PBEsol run on Al2 As1 In2 P3 (space group Amm2) finished: formation energy from the elements = -0.36 eV atom⁻¹
r²SCAN+U run on Co1 Na1 O6 W1 Y1 (space group P21) finished: formation energy from the elements = -2.54 eV atom⁻¹
SevenNet-0 (machine-learned potential) run on As1 Mo1 (space group Cmcm) finished: formation energy from the elements = -0.26 eV atom⁻¹
r2SCAN run on Ga2 Pb1 Sn1 Sr3 (space group Imm2) finished: formation energy from the elements = -0.69 eV atom⁻¹
r2SCAN run on Cs1 F5 Pu1 (space group C2/c) finished: formation energy from the elements = -3.61 eV atom⁻¹
r2SCAN run on Ir7 La3 Ni2 (space group R-3m) finished: formation energy from the elements = -0.61 eV atom⁻¹
OFR2 run on C2 Ti1 Zr2 (space group P4/mbm) finished: formation energy from the elements = -0.56 eV atom⁻¹
r2SCAN run on Au1 Ba3 Rh1 (space group P21/m) finished: formation energy from the elements = -0.41 eV atom⁻¹
PET-OMAD-S (machine-learned potential) run on Bf-TiB finished: formation energy from the elements = -0.89 eV atom⁻¹; vs experiment: TiB (Pnma): formation enthalpy -160 kJ/mol (298 K)
r2SCAN run on HfWO4 (space group I-4m2) finished: formation energy from the elements = -2.72 eV atom⁻¹
SCAN run on C4 Nb1 Ta7 (space group Pm) (remark: doubtful: it includes the strain energy of another functional's geometry) finished: formation energy from the elements = -0.61 eV atom⁻¹
LDA run on Ga2 Ni2 Sn1 (space group P-3m1) finished: formation energy from the elements = -0.32 eV atom⁻¹
HSE06 run on Ag2 K1 Na1 Se2 (space group P-3m1) finished: formation energy from the elements = -0.76 eV atom⁻¹
HSE06 run on Ga1 Mg7 O16 V8 (space group P-1) finished: formation energy from the elements = -2.50 eV atom⁻¹
MS-B86bl run on C3 Hf1 Ta1 V1 (space group Imm2) finished: formation energy from the elements = -0.63 eV atom⁻¹
LDA run on Cd1 Hg4 S3 Te2 (space group R3m) (remark: doubtful: it includes the strain energy of another functional's geometry) finished: formation energy from the elements = -0.19 eV atom⁻¹
vdW-DF3-opt1 run on C3 La4 Se3 Y2 (space group C2/m) (remark: doubtful: it includes the strain energy of another functional's geometry) finished: formation energy from the elements = -1.12 eV atom⁻¹
r2SCAN run on C15 YIr2 finished: formation energy from the elements = -0.87 eV atom⁻¹; vs experiment: formation enthalpy -178 kJ/mol (by direct-synthesis calorimetry)
r²SCAN+rVV10 run on C14H8Cl3N3O5Pb (space group P-1) finished: formation energy from the elements = -0.24 eV atom⁻¹
PET-OMat-S (machine-learned potential) run on Er1 Ga3 Pt4 Sr2 (space group P-4m2) finished: formation energy from the elements = -0.90 eV atom⁻¹
r2SCAN run on Ac1 Na1 O4 Ti1 (space group P4/nmm) finished: formation energy from the elements = -3.22 eV atom⁻¹
r²SCAN+U run on Bi1 Cs4 Cu6 F22 Sb1 (space group Pm) finished: formation energy from the elements = -2.33 eV atom⁻¹
HSE06 run on In1 Mg1 Zr2 (space group Pmmm) finished: formation energy from the elements = -0.20 eV atom⁻¹
r2SCAN run on Br1 H3 K4 (space group Pmmm) finished: formation energy from the elements = -0.70 eV atom⁻¹